[HSE06+D3] HfSn2PtSe8 (space group Cm): theoretical minimum direct band gap = 1.654 eV
[PBE0] BaAu2O4 (space group I4_1/a), uniaxially strained by +2.4% along [001]: theoretical minimum direct band gap = 3.698 eV
[TASK] zinc-blende Si0.5Ge0.5, uniaxially strained by +2.4% along [001]: theoretical minimum direct band gap = 2.561 eV
[DD-RSH-CAM] Na2H16SO12 (space group P-1), under biaxial strain of +1.5% in the (001) plane: theoretical minimum direct band gap = 10.63 eV
[DFT (PBEsol)] RbCa2Cl5 (space group Immm): theoretical minimum direct band gap = 4.815 eV
[r2SCAN meta-GGA] Rb2LiAuH6 (space group I4/mmm), uniaxially strained by +0.5% along [100]: theoretical minimum direct band gap = 3.023 eV
[HSE06 hybrid DFT] SnGe4Si (space group I-4m2), (100) surface, 6.1 Å film, hydrogen-capped: theoretical minimum direct band gap = 1.798 eV, surface formation energy with respect to the bulk and H2 molecules = 0.254 J/m²
[HSE06 hybrid DFT] In3Ga2P4As (space group I-4m2), pressurized to 6 GPa: theoretical minimum direct band gap = 1.870 eV
[r2SCAN meta-GGA] RbKPdBr4 (space group Pmmm), pressurized to 6 GPa: theoretical minimum direct band gap = 1.122 eV
[LC-ωPBE] ordered HgSe0.2Te0.8 (space group R3m): theoretical minimum direct band gap = 3.795 eV
[MVS] AlB2N3 (space group P6_3mc), under biaxial strain of -0.5% in the (0001) plane: theoretical minimum direct band gap = 5.833 eV
[optB88-vdW] TeSe2 (space group C2/m), uniaxially strained by +2% along [001], zero transverse strain: theoretical minimum direct band gap = 0.315 eV
[RS-DDH] Al3PAs2 (space group I-4m2): theoretical minimum direct band gap = 2.501 eV
[HSE06+D3(BJ)] SrCaBi4O8 (space group Cm): theoretical minimum direct band gap = 3.882 eV
[HSE06 hybrid DFT] CaC2 (space group I4/mmm), at 8 GPa: theoretical minimum direct band gap = 3.315 eV
[HSE06@PBE] vacancy-ordered double perovskite Cs2PtCl6 (space group Fm-3m), at 1 GPa: theoretical minimum direct band gap = 3.252 eV [lab value: Cs2PtCl6 (Fm-3m) at ambient pressure: optical gap 2.16 eV (powder)]
[GW (G0W0 from r2SCAN)] ordered SnSe0.5Te0.5, sheet: theoretical minimum direct band gap = 1.084 eV
[DFT (PBEsol)] KPbCoH6 (space group Cm): theoretical minimum direct band gap = 1.537 eV
[evGW@r2SCAN] SrAl2S4 (space group I422): theoretical minimum direct band gap = 6.024 eV
[TM] SrCaHgF6 (space group Imm2): theoretical minimum direct band gap = 3.158 eV
[HSE06 hybrid DFT] InAl2BP4 (space group P3m1): theoretical minimum direct band gap = 0.876 eV
[r2SCAN+D3(BJ)-ATM] K2Li2SnSe4 (space group C2/m): theoretical minimum direct band gap = 0.732 eV
[optB88-vdW] ordered Mg0.5Hg0.5S (space group C2/c): theoretical minimum direct band gap = 2.014 eV
[HSE06 hybrid DFT] AlN: theoretical minimum direct band gap = 5.615 eV [lab value: band gap 6.2 eV (2H, 300 K)]